Simulation summary

According to HISS, orthorhombic In2CuAu8 (Immm, no. 71) has a calculated band gap of 0.0 eV.

According to DFT-HSE06, tetragonal Pb4CaTe5 (I4/m, no. 87) has a calculated band gap of 1.6 eV.

According to DFT-HSE06, orthorhombic (NH4)2C2O4·H2O (P21212, no. 18) has a calculated band gap of 5.1 eV.

At the DD-PBE0+SOC level, BaS3 (Aea2) (-1.2% uniaxial strain along [010]) shows a calculated band gap of 2.7 eV. In the lab, BaS3 (P-421m) shows a band gap of 2.51 eV (nanostructure, diffuse reflectance).

According to DFT-r2SCAN, orthorhombic WAlAuO6 (P222, no. 16) has a calculated band gap of 1.1 eV.

At the DFT-HSE06 level, ScAu4In (Cmmm) shows a calculated band gap of 0.0 eV.

At the evGW0@r2SCAN level, monoclinic BiTl2YSeS3 (Pm, no. 6) shows a calculated band gap of 1.3 eV.

According to PBEsol+DMFT, a trigonal NiPd(11-20) slab (P3m1, no. 156) (4.0 Å film) has a calculated band gap of 0.0 eV.

According to DFT-HSE06, cubic ordered Mg0.75Cd0.25Te (P-43m, no. 215) has a calculated band gap of 2.8 eV. In the lab, Mg0.75Cd0.25Te (alloy, F-43m) shows a band gap of 2.8 eV (film).

At the LAK level, trigonal ordered Hf0.75Ti0.25Se1.25Te0.75 (P3m1, no. 156) (at 8 GPa) shows a calculated band gap of 0.0 eV.

According to DFT-HSE06, tetragonal Zn4CdNi3 (I-42m, no. 121) has a calculated band gap of 0.0 eV.

According to HSE06+D3(BJ), HgGaBr4 (P-1) (on the lattice of HgGaCl4) has a calculated band gap of 3.4 eV.

At the GW (G₀W₀@r2SCAN) level, tetragonal NbScO4 (I41/a, no. 88) shows a calculated band gap of 5.1 eV. In experiments on NbScO4 (monoclinic wolframite-type, P2/c), the band gap is 4.8 eV (powder, UV-vis diffuse reflectance).

According to DD-r2SCANH, zircon-type ScVO4 (I41/amd) has a calculated band gap of 4.9 eV. As measured, it has an optical gap of 3.49 eV (77 K, lowest band of the luminescence excitation spectrum).

According to DFT-HSE06, tetragonal MgPb4TeSe4 (I4/m, no. 87) has a calculated band gap of 1.3 eV.

According to evGW0, β-RuP4 (P-1) (on the r2SCAN structure) has a calculated band gap of 1.7 eV. In experiments on RuP4 (P-1), the band gap is 0.64 eV (h, triclinic, powder, 400 to 550 K, thermal gap, twice the resistivity activation energy, resistivity vs temperature).